Computed values

Within r2SCAN+U, Ni3Fe3O8 (Imm2) is found to have a calculated least direct gap of 0.78 eV.
EuPtSb (Pnma) was studied in r2SCAN, where its largest atomic moment equals 6.74 μB, its magnetisation equals 0.00 T, its size of the spin polarisation at Fermi level equals 0.0 % and its lead of parallel spins over the best other order equals -12 meV per magnetic atom.
Within PBEsol, carbon (Fd-3m) (-2% biaxial strain parallel to (001)) is found to have a density of 3.673 g/cm³, a mean distance to the nearest neighbour of 1.522 Å, a shortest distance from C to its first shell of neighbours of 1.522 Å, a longest distance from C to its first shell of neighbours of 1.522 Å and a strain normal to the (001) plane of 0.538 %. Measurements on unstrained C (diamond, Fd-3m) find a density of 3.5 g/cm³ (CVD).
rhombohedral potassium niobium oxide was studied in LAK, where its bulk modulus equals 113 GPa. As measured, KNbO3 (Amm2) has a bulk modulus of 142 GPa (high-pressure X-ray diffraction).
Within r2SCAN+rVV10, KSb2 (C2/m) is found to have a density of 4.46 g/cm³, an energy above competing phases of -11 meV/atom and a cohesive energy of 2.56 eV/atom.
rocksalt calcium sulphide (+1.6% biaxial strain parallel to (111)) was studied in HSE06, where its calculated smallest direct gap equals 4.251 eV. Experimentally, unstrained CaS (NaCl type, Fm-3m) has a smallest direct gap of 5.34 eV (single crystal, 2 K, direct gap at X point).
Ba2Ag3Ge5 (Ibam) was studied in r2SCAN, where its formation energy equals -0.33 eV per atom.
YScSb2 (P4/mmm) was studied in PBEsol, where its transverse speed of sound in a polycrystal equals 2.524 km/s and its elastic Debye temperature equals 279.6 K.
The (011) surface of MnFeP2 (Pmn21) was studied in RPBE, where its adsorption energy of H by RPBE equals -0.17 eV.
Within PBEsol, half-Heusler MgCuSb (F-43m) is found to have a formation energy of -0.29 eV per atom.
LaGeSi (P6_3/mmc) was studied in r2SCAN, where its formation energy equals -0.65 eV per atom.
MgPd6BBi (F-43m) was studied in a learned potential, quasi-harmonic to first order, on a structure that the potential relaxed and DFT didn't, where its mean linear thermal expansion at 300 K by a learned potential equals 12.1 10⁻⁶/K, its mean linear thermal expansion from 300 to 1000 K by a learned potential equals 12.7 10⁻⁶/K, its mean Grüneisen parameter at 300 K by a learned potential equals 2.16, its thermal pressure coefficient at 300 K by a learned potential equals 5.48 MPa/K, its thermal expansion along a at 300 K by a learned potential equals 12.1 10⁻⁶/K and its thermal expansion along b at 300 K by a learned potential equals 12.1 10⁻⁶/K.
NaFe2O3 (P2) was studied in r2SCAN+U, where its calculated band gap equals 0.93 eV.
Within r2SCAN+U+rVV10, CoTe2I4 (P2/c) is found to have a density of 5.36 g/cm³ and an energy above competing phases of 69 meV/atom.
Within r2SCAN, NbMoRuC (P-6m2) is found to have a formation energy of -0.20 eV per atom.
Within r2SCAN, fcc Ir (Fm-3m) is found to have a density of states within about 0.2 eV of the Fermi level of 0.877 states/eV per atom, a mean Fermi velocity of 8.173 10⁵ m/s, a Drude plasma energy (mean over directions) of 10.80 eV and a resistivity times mean free path, ρλ (mean over directions) of 3.732 10⁻¹⁶ Ω m². In the lab, Ir (Fm-3m) shows a product of resistivity and mean free path of 3.8 10⁻¹⁶ Ω m² (film, 295 K, by Fuchs' model, Fuchs-Sondheimer fit of resistivity against thickness).
cubic antiperovskite Na3OCl (+0.5% biaxial strain parallel to (001)) was studied in GW (G0W0@PBE), where its calculated band gap equals 4.11 eV.
Within PBE+D3(BJ), an isolated sheet of alpha-magnesium dichloride (4L) is found to have a cleavage energy of 0.20 J/m².
Within r2SCAN+rVV10, ordered Te4I0.5Br0.5 (P1) is found to have a formation energy of -0.04 eV per atom.
Within r2SCAN, fluorite-type LaH2 (Fm-3m) is found to have a resistivity at 300 K of 21.1 μΩ cm. Measurements on it find a resistivity of 30 μΩ cm (295 K).
Within r2SCAN with spin-orbit coupling, K3Sn3BiAs2 (Cmc21) is found to have a band gap with spin-orbit coupling in r2SCAN of 0.23 eV.
Ba2NCl (R-3m) was studied in PBE, where its volume equals 28.2 Å³ per atom.
chernovite-(Y) (yttrium arsenate) was studied in PET-OMAD-S (machine-learned potential), where its elastic constant C44 equals 60.73 GPa, its highest zone-centre vibration of the computed cell equals 851.0 cm⁻¹, its Poisson's ratio (Hill average) equals 0.313, its longitudinal speed of sound in a polycrystal equals 6.605 km/s, its transverse speed of sound in a polycrystal equals 3.444 km/s and its elastic Debye temperature equals 485.5 K.
Within optB88-vdW, antifluorite lithium telluride is found to have a lowest optical phonon at the zone centre (negative if imaginary) of 259.7 cm⁻¹.
Within HSE06, TlAgHgI4 (I-4) is found to have a calculated least direct gap of 2.98 eV, a density of 4.98 g/cm³ and an energy above competing phases of 27 meV/atom.
B3 aluminum arsenide was studied in GLLB-SC, where its calculated band gap equals 2.58 eV. In the lab, AlAs (F-43m) shows a band gap of 2.2 eV (zinc blende, 300 K).
Nb4C3S (P3m1) was studied in r2SCAN, where its bulk modulus equals 253 GPa, its shear modulus equals 152 GPa and its Young's modulus equals 381 GPa.
Within PBEsol, ScNbRuFe (P4mm) (remark: doubtful) is found to have a largest spin moment on one atom of 0.186 μB.
Within SevenNet-l3i5 (machine-learned potential), copper aluminum telluride (R-3m) is found to have a volume of 28.7 Å³ per atom.
Within PBE, rutile TiO2 (P42/mnm) (no spin) is found to have a density of 4.15 g/cm³ and a cohesive energy of 6.86 eV/atom. As measured, TiO2 (rutile, P42/mnm) has a density of 4.26 g/cm³ (white pigment) and a cohesive energy of 6.63 eV per atom.
AlInP2 (thickness 1 um, dopant conc. 1E+15 cm-3) was studied in VASP (mBJ), where its breakdown voltage equals 71.7 V, its electrons' ionisation threshold equals 3.42 eV and its electrons' drift velocity at breakdown equals 0.574 10⁷ cm/s.
Within r2SCAN, hexagonal argentous oxide (P-3m1) (at the lattice parameters of Ag2F) is found to have a resistivity times mean free path, ρλ (in the basal plane) of 11.80 10⁻¹⁶ Ω m² and a resistivity times mean free path, ρλ (along c) of 13.74 10⁻¹⁶ Ω m².